First-principles data

compound & space group & case & theory & calculated bandgap energy [eV] & lab value \\
\hline
KMnNpO$_{6}$ & P312 & - & HSE06 & 2.90 & - \\
AsIn$_{4}$N$_{3}$ & Pm & cell parameters taken from In$_{4}$N$_{3}$P & r2SCAN & 0.00 & - \\
Br$_{7}$Cr$_{2}$Cs$_{2}$K & I4/mmm & - & r2SCAN+U+rVV10 & 0.00 & - \\
K2NiF4-type Ba$_{2}$O$_{4}$Pb & - & start: r²SCAN & GW (G0W0 from r2SCAN) & 2.68 & band gap 1.45 eV (powder, diffuse reflectance) \\
YScGe & I4/mmm & - & SCAN & 0.00 & - \\
La$_{2}$MgMnO$_{6}$ & R$\bar{3}$ & - & HSE06 & 4.07 & - \\
Se$_{6}$TaTiZr & P3m1 & biaxially strained by +3% in the (0001) plane & HSE06 & 0.00 & - \\
Al$_{7}$N$_{8}$Sc & P3m1 & - & SCAN & 3.35 & - \\